{"compound": "orthorhombic HfRhPdAg", "space_group": "Pmmm", "method": "DFT-HSE06", "computed band-gap energy [eV]": 0.00}
{"compound": "rhombohedral Zr3O5Se", "space_group": "R-3m", "method": "DFT-HSE06", "computed band-gap energy [eV]": 2.18}
{"compound": "monoclinic MoSn2S4Se2", "space_group": "C2/m", "system": "biaxial ε_∥ = +2%, (001) plane", "method": "OFR2", "computed band-gap energy [eV]": 0.00}
{"compound": "orthorhombic Pt2RhSb", "space_group": "Cmmm", "method": "DFT-HSE06", "computed band-gap energy [eV]": 0.00}
{"compound": "tetragonal LaAuH", "space_group": "P4/nmm", "method": "DFT-r2SCAN", "computed band-gap energy [eV]": 0.00}
{"compound": "tetragonal RhPd4Pt15", "space_group": "P4/mmm", "method": "DFT-r2SCAN", "computed band-gap energy [eV]": 0.00}
{"compound": "MgZr2Au6", "space_group": "C2/m", "method": "DFT-r2SCAN", "computed band-gap energy [eV]": 0.00}
{"compound": "hexagonal Mo3WN4", "space_group": "P-6m2", "system": "uniaxial [11-20] strain of -1.6%", "method": "MGGAC", "computed band-gap energy [eV]": 0.00}
{"compound": "rhombohedral RbLuO2", "space_group": "R-3m", "method": "DFT-HSE06", "computed band-gap energy [eV]": 5.04}
{"compound": "monoclinic Ag3HfBr2F6", "space_group": "C2/m", "method": "DFT-HSE06", "computed band-gap energy [eV]": 0.00}
{"compound": "triclinic C10H6S2", "space_group": "P-1", "system": "pressure: 1.5 GPa", "method": "evGW0@r2SCAN", "computed band-gap energy [eV]": 4.33}
{"compound": "SrPdSi3", "space_group": "I4mm", "method": "WC", "computed band-gap energy [eV]": 0.00}
{"compound": "trigonal K3Li(SeO3)2", "space_group": "P-3m1", "method": "DFT-HSE06", "computed band-gap energy [eV]": 5.50}
{"compound": "rhombohedral rhodium sulfate (Rh2(SO4)3)", "space_group": "R-3", "method": "r2SCAN+rVV10", "computed band-gap energy [eV]": 2.02}
{"compound": "rhombohedral SbInPAs", "space_group": "R3m", "system": "pressure: 2 GPa", "method": "OFR2", "computed band-gap energy [eV]": 0.00}
{"compound": "monoclinic Sn(SO4)F2", "space_group": "P21/c", "method": "r2SCAN+rVV10", "computed band-gap energy [eV]": 4.69}
{"compound": "VSe2H", "system": "ultrathin sheet", "method": "DFT (LDA)", "computed band-gap energy [eV]": 1.46}
{"compound": "trigonal TlSnSbBr6", "space_group": "P312", "system": "biaxial ε_∥ = -2.4%, (0001) plane", "method": "DFT-PBEsol", "computed band-gap energy [eV]": 1.63}
{"compound": "orthorhombic Li2MnCl4", "space_group": "Cmmm", "method": "PBEsol+DMFT", "computed band-gap energy [eV]": 5.37}
{"compound": "In4GaN5", "space_group": "Imm2", "system": "(100) surface, 3.4 Å film", "experiment": "Ga0.2In0.8N (alloy, P63mc): band gap 0.98 eV (film, 10 K, photoluminescence)", "method": "DFT-HSE06", "computed band-gap energy [eV]": 2.12}
{"compound": "Na2MnSc2S6", "space_group": "C2/m", "method": "DFT-r2SCAN", "computed band-gap energy [eV]": 0.79}
{"compound": "monoclinic CrIBr2", "space_group": "C2", "system": "FM", "method": "HSE12", "computed band-gap energy [eV]": 2.56}
{"compound": "orthorhombic Be2HgZnSeTe3", "space_group": "Pmm2", "method": "DFT-r2SCAN", "computed band-gap energy [eV]": 1.37}
{"compound": "monoclinic CoVBr6", "space_group": "C2/m", "method": "r2SCAN+U+rVV10", "computed band-gap energy [eV]": 0.59}